r²SCAN + spin-orbit coupling run on AgNi₈Sc₃ (R3m) finished: spin magnetization μ₀M = 0.07 T
r²SCAN + spin-orbit coupling run on CoPd2Pt (P4mm) finished: spin magnetization μ₀M = 0.63 T
r²SCAN + spin-orbit coupling run on NiCo (C2/m) finished: spin magnetization μ₀M = 1.42 T [lab value: NiCo (alloy, Fm-3m): saturation moment per atom = 1.235 μB (magnetic induction)]
r²SCAN + spin-orbit coupling run on Fe₄CrTa₅ (P4/mmm) finished: spin magnetization μ₀M = 0.26 T
r²SCAN + spin-orbit coupling run on CoFe₂Sc₆ (Immm) finished: spin magnetization μ₀M = 0.23 T
r²SCAN + spin-orbit coupling run on Ir₃Rh₃Ni (P6₃/m) finished: spin magnetization μ₀M = 0.24 T
r²SCAN + spin-orbit coupling run on CaCrNiP2 (I-4m2) finished: spin magnetization μ₀M = 0.28 T
r²SCAN + spin-orbit coupling run on Mn5Co4Ru (P4/mmm) finished: spin magnetization μ₀M = 1.91 T
r²SCAN + spin-orbit coupling run on V₄MgO₈ (Pm) finished: spin magnetization μ₀M = 0.51 T
r²SCAN + spin-orbit coupling run on Fe₃Mo (Fm3̄m) finished: spin magnetization μ₀M = 1.56 T
r²SCAN + spin-orbit coupling run on NaLiMnCl6 (P312) finished: spin magnetization μ₀M = 0.17 T
r²SCAN + spin-orbit coupling run on AlNiPt₂ (I4/mmm) finished: spin magnetization μ₀M = 0.20 T
r²SCAN + spin-orbit coupling run on AlPdNi₆ (P4/mmm) finished: spin magnetization μ₀M = 0.43 T
r²SCAN + spin-orbit coupling run on Ta2WCo9 (P4/mmm) finished: spin magnetization μ₀M = 0.38 T
r²SCAN + spin-orbit coupling run on Na₃VBO₇P (P2₁/m) finished: spin magnetization μ₀M = 0.15 T
r²SCAN + spin-orbit coupling run on CuNi₃ (Pmmm) finished: spin magnetization μ₀M = 0.50 T
r²SCAN + spin-orbit coupling run on Pd₄Ni₃Fe (C2/m) finished: spin magnetization μ₀M = 0.80 T
r²SCAN + spin-orbit coupling run on FeRh2Cu2 (R-3m) finished: spin magnetization μ₀M = 0.91 T
r²SCAN + spin-orbit coupling run on CoPt4Cu5 (P-1) finished: spin magnetization μ₀M = 0.25 T
r²SCAN + spin-orbit coupling run on Ni₉CoCr₂ (P4/mmm) finished: spin magnetization μ₀M = 1.12 T
r²SCAN + spin-orbit coupling run on Co₁₅V₂Y₂ (R3̄m) finished: spin magnetization μ₀M = 1.08 T